Calculated properties

monoclinic Mn₂Nb₃O₁₂V (space group Pc) was studied in r2SCAN+U, where its other spins edge below the valence band top equals 0.01 eV and its other spins edge above the conduction band bottom equals 0.33 eV.

monoclinic As₈Ni₃Rh (space group P2/m) was studied in r²SCAN, where its reflectance (450 nm) equals 56 %, its reflectance (550 nm) equals 54 %, its reflectance (633 nm) equals 52 % and its reflectance (650 nm) equals 52 %.

Within r²SCAN, Y4CAsSe2 (space group P2/m) is found to have a colour CIELAB (L*) of 63, a colour CIELAB (a*) of -4, a colour CIELAB (b*) of 5 and a colour CIELAB (C*) of 7.

Within r²SCAN, orthorhombic I₃O₁₃TlV₂ (space group Ima2) is found to have a nearest neighbours (V–O) of 1.61 Å, a nearest neighbours (I–O) of 1.79 Å and a nearest neighbours (Tl–O) of 2.80 Å.

Within r2SCAN+D4, Ga(As)× (site 1 of 3) in monoclinic Al₅As₄GaSb₂ (space group P2) (24-atom cell) is found to have a computed widest gap near the Fermi level of 0.246 eV and a computed gap between filled and empty levels of 0.000 eV.

Within r²SCAN, SrLaNbO5 (space group P21/c) (no spin) is found to have a volume of 15.4 Å³ per atom.

hexagonal LuNiP (space group P6₃/mmc) was studied in r²SCAN, where its states at the Fermi level per eV per atom of its element (Lu 5d) equals 0.51, its states at the Fermi level per eV per atom of its element (Lu 4f) equals 0.002, its states at the Fermi level per eV per atom of its element (Ni 3d) equals 0.34 and its states at the Fermi level per eV per atom of its element (P 3p) equals 0.16.

Within r²SCAN, monoclinic O₂Si (space group P2₁/c) (at 300 K) is found to have an isochoric heat capacity of 1.73 MJ/(m³ K).

Within r2SCAN+rVV10, orthorhombic PtSe₅V (space group Cmcm) is found to have a net moment of 0.00 μB per atom.

P(N) in a sheet of AtHfN (1 in 8) was studied in LDA (remark: doubtful), where its ionization potential equals 5.22 eV.

monoclinic Cl₃HPu₂ (space group C2/m) was studied in HSE06, where its computed least direct gap equals 0.25 eV.

tetragonal Ga₃TiZr₂ (space group P4/mmm) was studied in GGA-PBEsol, where its density of states within about 0.2 eV of the Fermi level equals 0.960 states/eV per atom.

hexagonal BCoNb (space group P-62m) was studied in r²SCAN, where its bulk modulus equals 264 GPa.

monoclinic GeMgO₃ (space group P2₁/m) (+2.4% biaxial strain in the (001) plane) was studied in HISS, where its computed band gap equals 6.10 eV. Measurements on unstrained GeMgO3 (Pbca) find an optical gap of 5.68 eV (polycrystal, 295 K, diffuse reflectance).

CsCl-type LaHg (space group Pm-3m) was studied in r²SCAN, where its sizes of spin moments (with spin-orbit coupling, La) equals 0.16 μB and its net spin moment (with spin-orbit coupling) equals 0.31 μB per formula unit.

LaRh2Si2N (space group I4/mmm) was studied in r²SCAN, where its nearest neighbours (Si–N) equals 1.73 Å, its nearest neighbours (Rh–Si) equals 2.35 Å and its nearest neighbours (La–N) equals 2.85 Å.